Calculated properties

Formula & Symmetry & Case & Theory & Remark & Result & experimental value \\
\hline
Zr₅NbAu₂ & P-4m2, tetragonal & - & PET-OMat-S (machine-learned potential) & - & elastic constant C44 39.39 GPa; Poisson's ratio (Hill average) 0.304; longitudinal speed of sound in a polycrystal 4.502 km/s; transverse speed of sound in a polycrystal 2.387 km/s; elastic Debye temperature 289.7 K & - \\
thortveitite-type Sc₂Ge₂O₇ & - & Ge 3d level, reference: germanium, in space group 227 & r²SCAN & - & binding energy from the valence band top 28.17 eV; binding energy shift -1.19 eV; initial state part of the shift -2.33 eV; screening part of the shift 1.14 eV & - \\
Rb₈Au₅Cl & I-4, tetragonal & - & r²SCAN & - & mean Bader charge (Rb) 0.74 e; mean Bader charge (Au) -1.01 e; mean Bader charge (Cl) -0.89 e & - \\
Ba₄SbTe₂Cl & I4/mmm, tetragonal & - & r²SCAN+D4 & - & energy of formation -2.01 eV/atom & - \\
MgMnSn4 & I4/mcm & 119Sn Mössbauer spectrum & r²SCAN & - & isomer shift against CaSnO3 or SnO2 (Sn) 2.41 mm/s; quadrupole splitting (Sn) 0.93 mm/s; field gradient Vzz (Sn) -10.8 ×10²¹ V/m²; field gradient's asymmetry (Sn) 0.51 & - \\
Ti₂Nb₈Mo & C2/m, monoclinic & - & r²SCAN & metallic, and in good metals electrons carry most of the heat & bulk over shear modulus 3.97; longitudinal sound speed 5.29 km/s; transverse sound speed 2.30 km/s; mean sound speed 2.59 km/s; Debye temperature 297 K; minimum lattice thermal conductivity 0.81 W/(m K) & - \\
SrSeO₃ & P2₁/m, monoclinic & - & r²SCAN & - & electron Frohlich coupling 5.17; electron polaron binding 204 meV; hole Frohlich coupling 7.05; mean longitudinal polar phonon 37 meV & - \\
Ti₄N₃ & C2/m, monoclinic & - & isotropic Eliashberg theory in r²SCAN & - & superconducting temperature by isotropic Eliashberg theory in r2SCAN, with any correction for spin-orbit coupling 0.6 K & - \\
Tm₆UO₁₂ & R-3, rhombohedral & magnesium incorporated on the thulium sublattice (Mg_Tm) & r²SCAN with HSE06 band edges & - & emission width at 300 K (electron capture at charge 0) 0.68 eV & - \\
AuSn6Se3S2 & C2/m & - & r²SCAN+rVV10 & - & unscreened plasma energy of free electrons 4.00 eV; least unscreened plasma energy over polarisations 3.69 eV; lowest plasmon 16.17 eV; plasmonic quality −ε1/ε2 at 633 nm 0.01; sunlight absorbed by an opaque piece 39 %; daylight through a 10 nm film 20 % & - \\
LiVSi₂O₆ pyroxene & - & - & r²SCAN+U & - & net moment 0.00 μB/atom & - \\
K₂P₂O₅F₂ & C2/c, monoclinic & - & HSE & - & calculated band gap 7.10 eV & - \\
Sr₂AuBiO₆ & C2/m, monoclinic & - & HSEsol & - & calculated smallest direct gap 2.961 eV; hole mass (harmonic mean over directions) 2.171 m_e & - \\
SrAl₂Se₄ & Cccm, orthorhombic & silicon incorporated on the aluminum sublattice (Si_Al), under the most favorable growth conditions for the defect & r²SCAN+rVV10 with HSE06 band edges & further charges may be stable & formation energy with Fermi level in mid gap 0.63 eV & - \\
Sr₂LaNbO₆ & Fm-3m, cubic & - & MACE-MPA-0+D3(BJ) (machine-learned potential) & - & energy of formation -3.08 eV/atom & - \\
HfZrNiP & P2₁/m, monoclinic & - & r²SCAN & - & interband ε2 (0.5 eV) 63; interband ε2 (0.75 eV) 48; interband ε2 (1 eV) 27; interband ε2 (1.25 eV) 20; interband ε2 (1.5 eV) 17; interband ε2 (2 eV) 14 & - \\
LaAgAl₂ & Cmcm, orthorhombic & - & r²SCAN & - & volume 22.9 Å³/atom & - \\
NaMn₃Cl₈ & C2/m, monoclinic & - & r²SCAN+rVV10 & - & energy of formation -1.64 eV/atom & - \\
HfTaNb₂S₈ & C2/m, monoclinic & ultrathin sheet, 1-layer & rVV10 & - & density of states within about 0.2 eV of the Fermi level 0.394 states/eV per atom & - \\
Ni₃RhGa₄ & I4/mmm, tetragonal & - & r²SCAN & - & mean Bader basin volume (Ni) 12.1 Å³; mean Bader basin volume (Rh) 16.4 Å³; mean Bader basin volume (Ga) 11.7 Å³ & - \\
BaCu2O4 & P4/mnc & - & r²SCAN+U & - & net moment 0.00 μB/atom & - \\
rock-salt DyAs & - & - & LAK & - & lattice constant a 5.874 Å & a = 5.79 Å (NaCl type, 298 K) \\
Hf3IrAl3Ge2 & P-62m & - & r²SCAN & - & resistivity times mean free path along worst axis 29.1 ×10⁻¹⁶ Ω m²; spin polarisation of current -11 % & - \\
NaSnP & P6₃mc, hexagonal & - & r²SCAN+rVV10 and r²SCAN & signs depend on the cell's orientation & piezoelectric stress coefficient (e15) -0.26 C/m²; piezoelectric stress coefficient (e31) -0.26 C/m²; piezoelectric stress coefficient (e33) -0.15 C/m² & - \\
gunningite (ZnSO₄·H₂O) & - & (11-1) face, O termination above SOH & r²SCAN & - & surface energy 0.57 J/m2 & - \\
Ag₂BeSiSe₄ & I-4, tetragonal & donors: 10, acceptors: 10, bias: 0.3 & Kwant, on bands from HSE06 with spin-orbit coupling & - & tunnelling current at a reverse bias of 0.3 V 2.7 log₁₀ of A/cm²; tunnelling resistance at zero bias -2.4 log₁₀ of Ω cm²; peak forward tunnelling current 0.8 log₁₀ of A/cm² & - \\
Cs₂Pb₂I₂Cl₃Br & Amm2, orthorhombic & under +1.8% shear between [100] and [001] & CAM-B3LYP & - & energy relative to the unstrained cell 0.213 meV/atom; shear stress 0.095 GPa & - \\
Fd-3m LiGa(110) on Fm-3m MgO(100) & - & - & r²SCAN+rVV10 & - & shortest distance across 1.94 Å; interface dipole 1.14 eV & - \\
CsAg₂TcCl₈ & P-1, triclinic & - & r²SCAN+rVV10 & - & electrons per atom (filled shells, Cs 5p) 6.0; band centre from the valence band top (filled shells, Cs 5p) -6.92 eV; electrons per atom (filled shells, Ag 4d) 9.7; band centre from the valence band top (filled shells, Ag 4d) -2.83 eV; electrons per atom (filled shells, Tc 4d) 5.1; band centre from the valence band top (filled shells, Tc 4d) -3.45 eV & - \\
Ti₂Sn & P6₃/mmc, hexagonal & at 12 GPa & HSE & - & volume 16.6 Å³/atom & Ti2Sn (P63/mmc) at ambient pressure: volume 17.81 Å³/atom (diffraction) \\
In₄Hf₂GeO₁₂ & P1, triclinic & in the unit cell of In₄Hf₂SnO₁₂ & r²SCAN & - & calculated band gap 2.70 eV & - \\
SrHfO₃ & Pnma, orthorhombic & hafnium vacancy (V_Hf) & r²SCAN with HSE06 band edges & further charges may be stable & unpaired electrons (charge +3) 1; unpaired electrons (charge 0) 0.00; unpaired electrons (charge -3) 1; unpaired electrons (charge -4) 0.00 & - \\